DFT results

MnOs6Ga [P-6m2] by optB88-vdW (remark: doubtful: it includes the strain energy of another functional's geometry) -> ΔHf 0.20 eV per atom
CsRbOsO2F4 [Cm], biaxial ε∥ = -3%, (001) plane by PBEsol -> average volume per atom 17.2 Å³/atom
Hf3TiZn2 [P4/mmm] by r2SCAN -> average volume per atom 18.6 Å³/atom
CsTlZnCl4 [P21/m] by r²SCAN+rVV10 -> avg. Bader charge (Cs) 0.88 e, avg. Bader charge (Tl) 0.76 e, avg. Bader charge (Zn) 1.14 e, avg. Bader charge (Cl) -0.70 e
ScMg5In2 [Amm2] by r2SCAN -> shear modulus G 18.9 GPa, E 50.3 GPa, lateral contraction ratio ν 0.33, D_calc 3.72 g/cm³, bulk modulus −V(∂P/∂V) 49.9 GPa, Ranganathan–Ostoja-Starzewski anisotropy index 1.5
BaMn2Bi2 [I4/mmm], at 1.5 GPa by r2SCAN -> max. atomic spin moment ms 4.337 μ_B; vs experimental value: BaMn2Bi2 (I4/mmm): ordered moment = 3.83 μB (for Mn, at 4 K, by neutron diffraction, on a single crystal)
Mn2Pd9Ga [P4/mmm] by r2SCAN -> zz component of the Mn electric-field-gradient tensor in its principal axis system 0.03 ×10²¹ V/m², zz component of the Ga electric-field-gradient tensor in its principal axis system -0.58 ×10²¹ V/m², EFG asymmetry parameter η at the Ga site 0.00, Ga NQCC (absolute value) 2.41 MHz, highest NQR transition frequency for Ga 1.21 MHz
In2Al3As3P2 [Imm2] by r²SCANh -> calculated band-gap energy 2.08 eV
Ag2BiScSe4 [P2/m] by HSE06+SOC -> Seebeck coefficient α (undoped, direction of maximum σ, T = 600 K) 374 uV/K, Seebeck coefficient α (undoped, direction of maximum σ, T = 900 K) 249 uV/K, intrinsic thermopower along the second most conductive direction at 600 K -447 uV/K, intrinsic thermopower along the second most conductive direction at 900 K -216 uV/K, S (undoped, third-best conducting axis, 600 K) -127 uV/K, S (undoped, third-best conducting axis, 900 K) -13 uV/K
amorphous Zn67Sn33 oxide by r²SCAN+rVV10 (remark: a learned potential made the glass) -> isochoric specific heat capacity from harmonic phonons at 500 K 0.506 J/g·K, isochoric specific heat capacity from harmonic phonons at 600 K 0.521 J/g·K
NiIr3O6 [P2/m] by r2SCAN -> bulk modulus B0 235 GPa
Mg4Ir7As6 [Im-3m] by r2SCAN -> bulk modulus B0 173 GPa
ZnCrTiS4 [Imma], 300 K by r2SCAN -> phonon thermal conductivity in the a direction inside one 100 nm grain 4.9 W/m-K, lattice thermal conductivity along the b axis within a single 100 nm grain 5.5 W/m-K, κL along c in a single 100 nm grain 4.8 W/m-K
Mg4VO5 [I4/m], start: HSE06 by G0W0 from HSE06 -> HSE06+G0W0 band gap 4.31 eV, smallest same-spin direct gap from G0W0 on top of HSE06 4.31 eV, energy separation between spin-up and spin-down conduction band minima from one-shot GW on HSE06 0.00 eV, valence band edge spin splitting (HSE06+G0W0) 0.00 eV
Cu2AlBSe4 [I-4], point defect Si_Al by r²SCAN with HSE06 band edges -> charge-state transition level (1+/1-) referenced to the VBM 1.64 eV, charge-state transition level (1+/1-) under the CBM 1.00 eV, charge-state transition level (1-/3-) referenced to the VBM 2.56 eV, charge-state transition level (1-/3-) under the CBM 0.08 eV
Ba2Ga3Te6O16F5 [P4/mbm] by r2SCAN -> energy separation between the two highest valence bands 0.00 eV
AgCrP2S6 [P2/c], ε_[001] = -1.2%, uniaxial by PBEsol+DMFT (remark: not the ground state) -> largest long-lived d-shell local moment in the paramagnetic state 3.127 μ_B, max. instantaneous d moment 3.337 μ_B
AlB3N4 [Cm], ε_[100] = -0.8%, uniaxial by GFN1-xTB (tight binding) (remark: doubtful: it relaxed to a cell whose proportions differ from the given one's by over 8%) -> strain energy per atom 0.136 meV atom⁻¹, uniaxial stress (+ tensile, − compressive) -0.598 GPa
InAsS4 [I-4] by r²SCAN+rVV10 -> bulk modulus B0 23 GPa
Zr2CuP [Amm2] by r2SCAN -> shear modulus G 90.3 GPa, E 226 GPa, lateral contraction ratio ν 0.25, D_calc 6.73 g/cm³, bulk modulus −V(∂P/∂V) 152 GPa, Ranganathan–Ostoja-Starzewski anisotropy index 0.40
TaPt3Al2 [P4/mmm] by r2SCAN -> reflectivity at 450 nm 45 %, reflectivity at 550 nm 49 %, reflectivity at 633 nm 53 %, reflectivity at 650 nm 55 %
AgPdTe [F-43m] by r2SCAN -> L* value 56, redness (a*) -8, yellowness (b*) -20, C*ab 22
Ta2Fe3Al [P63/mmc] by r2SCAN -> bulk modulus B0 188 GPa
TaCo2Pd [P4/mmm] by r2SCAN -> real permittivity ε′ at 633 nm 20, imaginary part of the dielectric function at 633 nm 55